Simulation summary

Q: What does DFT-r2SCAN give for NaBa2O (space group Cmme, orthorhombic)?
A: The plasma energy (a) is 2.4 eV, the plasma energy (b) is 2.7 eV and the plasma energy (c) is 2.1 eV.

Task: estimate the PBEsol + SOC result for HfTi2N (space group Cmmm, orthorhombic).
Answer: plasma energy 3.5 eV, root mean square Fermi speed 0.43 ×10⁶ m/s, states of both spins at Fermi level 0.37 per eV per atom, electron phonon coupling lambda 0.20, transport electron phonon coupling 0.24 and phonon energy below which half of the transport coupling lies 26 meV

Q: What does PBEsol + SOC give for CaPtSi (space group P213, cubic)?
A: The plasma energy is 2.7 eV, the root mean square Fermi speed is 0.55 ×10⁶ m/s, the states of both spins at Fermi level is 0.19 per eV per atom, the electron phonon coupling lambda is 0.22, the transport electron phonon coupling is 0.21 and the phonon energy below which half of the transport coupling lies is 12 meV.

Q: What does DFT-r2SCAN give for MoB (space group I41/amd, tetragonal)?
A: The plasma energy (a) is 5.9 eV and the plasma energy (c) is 4.8 eV.

Task: estimate the DFT-r2SCAN result for La4Pd12Cu (space group Im-3m, cubic).
Answer: plasma energy 3.7 eV, root mean square Fermi speed 0.71 ×10⁶ m/s, states of both spins at Fermi level 0.19 per eV per atom, electron phonon coupling lambda 0.12, transport electron phonon coupling 0.13 and phonon energy below which half of the transport coupling lies 9.5 meV

Q: What does DFT-r2SCAN give for HfPdAs (space group P-62m, hexagonal)?
A: The plasma energy is 2.7 eV, the root mean square Fermi speed is 0.31 ×10⁶ m/s, the states of both spins at Fermi level is 0.49 per eV per atom, the electron phonon coupling lambda is 0.83, the transport electron phonon coupling is 0.82 and the phonon energy below which half of the transport coupling lies is 9.2 meV.

Task: estimate the DFT-PBEsol result for MgCo (space group Fd-3m, cubic).
Answer: plasma energy (carriers by spin, majority) 2.5 eV, states at Fermi level (carriers by spin, majority) 0.20 per eV per atom, electron phonon coupling lambda (carriers by spin, majority) 0.14, transport electron phonon coupling (carriers by spin, majority) 0.14, plasma energy (carriers by spin, minority) 1.3 eV and states at Fermi level (carriers by spin, minority) 0.95 per eV per atom

Task: estimate the PBEsol + SOC result for ThNi2H2 (space group P6/mmm, hexagonal).
Answer: plasma energy 5.1 eV, root mean square Fermi speed 0.49 ×10⁶ m/s, states of both spins at Fermi level 0.45 per eV per atom, electron phonon coupling lambda 0.46, transport electron phonon coupling 0.45 and phonon energy below which half of the transport coupling lies 12 meV

Q: What does DFT-r2SCAN give for LaPdSb2 (space group P4/nmm, tetragonal)?
A: The plasma energy (a) is 4.4 eV and the plasma energy (c) is 1.8 eV.

Q: What does DFT-r2SCAN give for HfCo2Si2 (space group I4/mmm, tetragonal)?
A: The plasma energy is 4.5 eV, the root mean square Fermi speed is 0.51 ×10⁶ m/s, the coupling weighted logarithmic mean phonon energy is 22 meV, the coupling weighted root mean square phonon energy is 30 meV, the lambda times mean square phonon energy is 200 meV² and the phonon energy below which half of lambda lies is 19 meV.

Q: What does DFT-r2SCAN give for CaNiIn2 (space group Cmcm)?
A: The plasma energy is 4.6 eV, the root mean square Fermi speed is 0.62 ×10⁶ m/s, the states of both spins at Fermi level is 0.46 per eV per atom, the electron phonon coupling lambda is 0.28, the transport electron phonon coupling is 0.27 and the phonon energy below which half of the transport coupling lies is 13 meV.

Q: What does PBEsol + SOC give for ZrTiTe4 (space group P2/m, monoclinic)?
A: The plasma energy is 3.0 eV, the root mean square Fermi speed is 0.45 ×10⁶ m/s, the states of both spins at Fermi level is 0.46 per eV per atom, the electron phonon coupling lambda is 0.37, the transport electron phonon coupling is 0.45 and the phonon energy below which half of the transport coupling lies is 15 meV.

Task: estimate the DFT-r2SCAN result for TaW (space group Cm).
Answer: plasma energy 6.6 eV, root mean square Fermi speed 0.65 ×10⁶ m/s, states of both spins at Fermi level 0.66 per eV per atom, electron phonon coupling lambda 0.35, transport electron phonon coupling 0.33 and phonon energy below which half of the transport coupling lies 18 meV

Q: What does PBEsol + SOC give for BaPtSi (space group P213, cubic)?
A: The plasma energy is 2.2 eV, the root mean square Fermi speed is 0.44 ×10⁶ m/s, the coupling weighted logarithmic mean phonon energy is 15 meV, the coupling weighted root mean square phonon energy is 22 meV, the lambda times mean square phonon energy is 96 meV² and the phonon energy below which half of lambda lies is 13 meV.

In experiments on MgB2 (P6/mmm), the plasma energy is 6.3 eV (in the basal plane, 295 K, ellipsometry and reflectivity) and the plasma energy is 6.3 eV (roughly, along c, from the spectral weight below 1.7 eV, at room temperature, by ellipsometry and reflectivity, on a single crystal).
Q: What does DFT-r2SCAN give for hexagonal MgB2?
A: The plasma energy (a) is 7.3 eV and the plasma energy (c) is 6.7 eV.

Q: What does DFT-r2SCAN give for half-Heusler MgCuSb (space group F-43m)?
A: The plasma energy is 2.2 eV, the root mean square Fermi speed is 0.58 ×10⁶ m/s, the coupling weighted logarithmic mean phonon energy is 14 meV, the coupling weighted root mean square phonon energy is 18 meV, the lambda times mean square phonon energy is 33 meV² and the phonon energy below which half of lambda lies is 15 meV.

Task: estimate the DFT-r2SCAN result for ScTi2N3 (space group Immm).
Answer: plasma energy 6.1 eV, root mean square Fermi speed 0.65 ×10⁶ m/s, coupling weighted logarithmic mean phonon energy 36 meV, coupling weighted root mean square phonon energy 44 meV, lambda times mean square phonon energy 1100 meV² and phonon energy below which half of lambda lies 33 meV

Task: estimate the DFT-PBEsol result for HfFe4Al8 (space group I4/mmm, tetragonal).
Answer: plasma energy (carriers by spin, majority) 2.6 eV, states at Fermi level (carriers by spin, majority) 0.17 per eV per atom, electron phonon coupling lambda (carriers by spin, majority) 0.18, transport electron phonon coupling (carriers by spin, majority) 0.18, plasma energy (carriers by spin, minority) 2.1 eV and states at Fermi level (carriers by spin, minority) 0.33 per eV per atom

Q: What does PBEsol + SOC give for A15 V3Ir?
A: The plasma energy is 3.7 eV, the root mean square Fermi speed is 0.34 ×10⁶ m/s, the states of both spins at Fermi level is 0.61 per eV per atom, the electron phonon coupling lambda is 0.34, the transport electron phonon coupling is 0.34 and the phonon energy below which half of the transport coupling lies is 28 meV.

Q: What does DFT-r2SCAN give for TiP (space group P63/mmc, hexagonal)?
A: The plasma energy is 2.9 eV, the root mean square Fermi speed is 0.35 ×10⁶ m/s, the coupling weighted logarithmic mean phonon energy is 29 meV, the coupling weighted root mean square phonon energy is 33 meV, the lambda times mean square phonon energy is 190 meV² and the phonon energy below which half of lambda lies is 28 meV.

Q: What does DFT-r2SCAN give for AlB2 (space group P6/mmm, hexagonal)?
A: The plasma energy is 9.2 eV, the root mean square Fermi speed is 1.53 ×10⁶ m/s, the coupling weighted logarithmic mean phonon energy is 47 meV, the coupling weighted root mean square phonon energy is 58 meV, the lambda times mean square phonon energy is 1600 meV² and the phonon energy below which half of lambda lies is 53 meV.

Q: What does DFT-r2SCAN give for NiCu3 (space group I4/mmm, tetragonal)?
A: The plasma energy is 6.2 eV, the root mean square Fermi speed is 0.63 ×10⁶ m/s, the states of both spins at Fermi level is 0.41 per eV per atom, the electron phonon coupling lambda is 0.08, the transport electron phonon coupling is 0.09 and the phonon energy below which half of the transport coupling lies is 21 meV.